First-principles data

bcc Mo was studied in LAK, where its volume equals 16.3 Å³/atom. As measured, Mo (Im-3m) has a volume of 15.58 Å³/atom (diffraction).
Within PET-OMAD-S (machine-learned potential), CuAl3 [No. 221] is found to have a formation energy of -0.03 eV/atom.